DFT results

| formula | symmetry | system | method | remark | result | observed |
|---|---|---|---|---|---|---|
| Gd2Si2O7 | P2_1/c | - | DFT-r2SCAN | - | rms atomic displacement of gadolinium per Cartesian direction at 0 K 0.032 Å; rms atomic displacement of silicon per Cartesian direction at 0 K 0.040 Å; rms atomic displacement of oxygen per Cartesian direction at 0 K 0.059 Å | - |
| (001)-oriented RuTiSi surface | Pnma | top layer Ti, then Si | DFT-r2SCAN | - | E_vac − E_F 3.50 eV | - |
| BiScCa | I4/mmm | - | r2SCAN+rVV10 | - | ρ_calc 5.69 g/cc; energy above the convex hull of competing phases -4 meV atom⁻¹; E_coh 3.83 eV/atom; density of states at the Fermi level 0.46 per eV per atom | - |
| spinel ZnIn2O4 | Fd-3m | - | DFT-HSE06 | - | calculated lowest direct bandgap 2.97 eV; calculated band gap in the presence of spin-orbit coupling 2.95 eV | - |
| (Bi0.2335Sb0.7665)2Te3 | R-3m | disordered solid solution | r2SCAN+rVV10 | - | mean nearest-neighbour Bi–Te distance 3.14 Å; mean nearest-neighbour Sb–Te distance 3.09 Å | - |
| V3CaO5 | P2_1/m | - | r2SCAN+U shifted to the HSE06 gap | - | photon energy at which the direct absorption coefficient reaches 10 μm⁻¹ 1.37 eV; ideal solar cell efficiency for a 0.5 μm thick absorber with direct absorption only 32.4 % | - |
| RhFeCa2O6 | P-1 | - | r2SCAN+U | - | mean net atomic charge of Ca from Bader analysis 1.62 e; mean net atomic charge of Fe from Bader analysis 1.93 e; mean net atomic charge of Rh from Bader analysis 1.80 e; mean net atomic charge of O from Bader analysis -1.16 e | - |
| Y4Ge2N | I4/mmm | - | DFT-r2SCAN | - | number of electrons in occupied 4d states per Y atom 1.8; occupied Y 4d band center relative to the Fermi level -2.82 eV; number of electrons in occupied 4s states per Ge atom 1.4; occupied Ge 4s band center relative to the Fermi level -8.63 eV; number of electrons in occupied 4p states per Ge atom 3.3; occupied Ge 4p band center relative to the Fermi level -2.37 eV | - |
| Pt2NiCdO6 | Cmmm | - | r2SCAN+U | - | ΔE_f -0.96 eV/atom | - |
| Pd3Mg2Si | R-3m | - | DFT-r2SCAN | - | free-carrier plasma energy without interband screening 3.49 eV; smallest principal Drude plasma energy ħω_p 2.58 eV; lowest-energy plasmon 13.15 eV; plasmonic quality factor −ε_1/ε_2 at 633 nm 0.69; absorptance averaged over the solar spectrum in the opaque limit 36 %; luminous transmittance T_lum for a 10 nm thin film 30 % | - |
| Zn4PtPd2 | Cmmm | - | DFT-r2SCAN | - | ΔE_f -0.51 eV/atom | - |
| TiV2N | P4/nmm | (100) surface, 6.0 Å film | DFT-PBEsol | - | surface energy 3.01 J/m^2 | - |
| Ni3CuTe8 | P-3m1 | - | DFT (LDA) | - | incompressibility 73 GPa | - |
| C26H20N2S6 | P-1 | - | r2SCAN+rVV10 shifted to the HSE06 gap | - | photon energy at which the direct absorption coefficient reaches 10 μm⁻¹ 1.76 eV; α_direct at λ = 589 nm 24 per μm; ideal solar cell efficiency for a 0.5 μm thick absorber with direct absorption only 21.8 % | - |
| Bi3GaO6 | P21/c | - | DFT-r2SCAN | - | mean net atomic charge of Bi from Bader analysis 1.89 e; mean net atomic charge of Ga from Bader analysis 1.99 e; mean net atomic charge of O from Bader analysis -1.28 e | - |
| Ag4LaCa | Imm2 | - | DFT-r2SCAN | - | principal component of the electric field gradient at the calcium site -0.28 ×10²¹ V/m²; Ca quadrupolar asymmetry parameter η_Q 0.03; magnitude of C_Q(Ca) 0.275 MHz; highest ν_NQR(Ca) 0.059 MHz; principal component of the electric field gradient at the lanthanum site -3.39 ×10²¹ V/m²; La quadrupolar asymmetry parameter η_Q 0.33 | - |
| ordered W0.75Mo0.25Se1.5S0.5 | P3m1 | - | r2SCAN+rVV10 | without LO-TO splitting | ω_max(Γ) 423 cm-1 | - |
| (N2H5)(H2PO4) | P212121 | - | DFT-HSE06 | - | calculated bandgap energy 7.47 eV | - |
| PdFe2O5 | C2/c | - | DFT-r2SCAN | - | T_ord (mean field) 827 K; T_CW -949 K; magnon bandwidth 96 meV; maximum magnon propagation speed 30 km s⁻¹ | - |
| Sn4InPd3Sr2 | P-4m2 | Pd(Sn)⁰ center (site 3 of 3), vs. pure elements, 30 atoms/cell | DFT-HSE06 | doubtful: it includes the strain energy of another functional's geometry | defect formation enthalpy ΔH_f 0.31 eV | - |
| Sr2ScZn3Sn4 | P-4m2 | - | DFT-r2SCAN | - | Sr 4d contribution to N(E_F) in states per eV per Sr atom 0.31; Sc 3d contribution to N(E_F) in states per eV per Sc atom 1.15; Zn 3d contribution to N(E_F) in states per eV per Zn atom 0.007; Sn 5s contribution to N(E_F) in states per eV per Sn atom 0.048; Sn 5p contribution to N(E_F) in states per eV per Sn atom 0.20 | - |
| Pd6Ge2Te | P-62c | - | r2SCAN+rVV10 | - | ΔE_f -0.43 eV/atom | - |
| Ba2B6O9(OH)4 | P21 | - | revTPSS | - | volume 10.0 A^3/atom | volume 9.86 Å³/atom (296 K, diffraction) |
| Ba2Bi2O7 | Imma | - | DFT-r2SCAN | without LO-TO splitting | ω_max(Γ) 635 cm-1 | - |
| ordered In0.5Al0.5Sb | I-42d | carriers: holes | PBEsol, with HSE06's band energies | - | acoustic-phonon contribution to the hole resistivity, to the nearest 5% 20 %; HSE06 valence-band density-of-states mass 0.48 mₑ | - |
| (010)-oriented Al2Ca5Sb6 surface | Pbam | - | r2SCAN+rVV10 | - | surface energy 0.80 J/m^2 | - |
| Pu3Cl7F | Cm | - | DFT-HSE06 | - | calculated bandgap energy 0.14 eV | - |
| SrNa2GeCl6 | R3 | - | DFT-PBEsol | - | lowest optical phonon frequency at Γ (imaginary shown as negative) 69.71 cm-1; orientationally averaged electronic relative permittivity ε_r,∞ 3.223; mean long-wavelength refractive index 1.795; extraordinary minus ordinary refractive index 0.000 | - |
| ZnCuF5 | C2/c | - | DFT-r2SCAN | - | principal component of the electric field gradient at the copper site 5.01 ×10²¹ V/m²; Cu quadrupolar asymmetry parameter η_Q 0.29; magnitude of C_Q(Cu) 26.7 MHz; highest ν_NQR(Cu) 13.5 MHz; principal component of the electric field gradient at the zinc site -5.54 ×10²¹ V/m²; Zn quadrupolar asymmetry parameter η_Q 0.39 | - |
| PbS (100)/Ga2AsP (100) [zincblende (110)] heterostructure | - | - | r2SCAN+rVV10 with HSE06 band edges | - | valence band lineup (film measured from the substrate) 0.0235 eV; conduction band lineup (film measured from the substrate) -1.29 eV | - |
| interface between a-Pr0.6Al0.4O1.5 and GaN | - | - | r2SCAN with hybrid band edges | a learned potential made the glass; this method failed a lab check: barrier for electrons; 4f levels left out | conduction band lineup (insulator measured from the semiconductor) 1.96 eV | - |
| BaScO2F | P4/mmm | - | DFT-r2SCAN | has imaginary modes | minimum phonon frequency (negative if imaginary) -68 cm-1; maximum phonon wavenumber 693 cm-1; highest Γ-point LO phonon wavenumber 655 cm-1 | - |